First-principles data

crystal	space group	case	experiment	functional	remark	static permittivity
bixbyite In₂O₃	Ia-3	-	-	revPBE+D3	-	11.5
SrSi₇P₁₀	P1	-	-	DFT (r2SCAN)	-	16.6
C₈H₁₀K₂N₂Zn	C2/c	-	-	r²SCAN and r²SCAN+rVV10	-	4.3
NaBiSe₂	R-3m	-	-	DFT (r2SCAN)	-	46.7
MnTa₂S₆	P-1	-	-	r²SCAN+U+rVV10 and HSE06	-	40.1
Sc₂(CN₂)₃	R-3c	-	-	DFT (r2SCAN)	-	11.2
KBrO₃	R3m	-	static permittivity = 7.3 (295 K, dielectric measurement at 2 MHz)	DFT (r2SCAN)	-	6.3
KMgN₃O₆	R3	-	-	DFT (r2SCAN)	-	7.0
La₂O₂(O₂)	C2/m	-	-	DFT (r2SCAN)	-	15.5
ordered In₀.₄Al₀.₆N	R3m	+2% (0001) biaxial strain	-	DFT-PBEsol	doubtful	11.0
Sr₂Ta₂O₇	Fd-3m	-	-	DFT (r2SCAN)	-	94.5
Ba₃Sb₂S₇	C2/c	-	-	r²SCAN and r²SCAN+rVV10	-	11.2
RbLiCdSeS	C222₁	-	-	DFT (r2SCAN)	-	10.1
PdF4	Fdd2	-	-	DFT (r2SCAN)	-	4.9
α-AlAsO₄	-	-	-	DFT (r2SCAN)	-	4.9
Ba₂Co₂AlF₁₁	P3₂	-	-	r²SCAN+U, with HSE06's ε∞	-	11.5
Rb2BiSbO4	C2	+3% uniaxial strain along [100], other dimensions held	-	DFT (r2SCAN)	-	11.4
dehydrated natrolite (Na₂Al₂Si₃O₁₀)	C2	-	-	DFT (r2SCAN)	-	7.6
MgP₂	P4₃2₁2	-	-	DFT (r2SCAN)	-	8.6
LBO (LiB₃O₅)	-	-	static permittivity = 7 (single crystal, along y, 298 K, at 1 kHz, approximate, loss 0.05)	DFT (r2SCAN)	-	5.5
Zr₂Ni₂AlBi	I-42d	-	-	DFT (r2SCAN)	-	26.6
Sr2ZnTeO6	C2/m	-	static permittivity = 14.1 (powder)	DFT (r2SCAN)	-	16.9
SrMgAsO₄F	C2/c	-	-	DFT-PBEsol	-	10.1
LiCa₂AgP₂	P-6m2	-	-	SOGGA11	doubtful	32.7
ordered Sc₀.₅In₀.₅N	Pmn2₁	-	-	DFT-PBEsol	-	12.4
Ba₅Ti₂N₆	P-1	-	-	DFT (r2SCAN)	-	21.9
Cs2RbI3	P-3m1	-	-	DFT-PBEsol	-	5.5
27R-SiC	R3m	-	SiC (wurtzite, P63mc): static permittivity = 9.66 (six-layer hexagonal cell)	DFT (r2SCAN)	-	9.9
Ba₄P₂S	Fd-3m	-	-	r²SCAN and r²SCAN+rVV10	-	9.8
Gd(SO4)F	Pnma	-	-	r²SCAN and HSE06	-	8.0
Al₉CrO₁₂(BO₃)₂	P1	-	-	r²SCAN+U and HSE06	-	6.4
Cs2Mg(H2P2O7)2·2H2O	P-1	-	-	DFT (r2SCAN)	-	5.5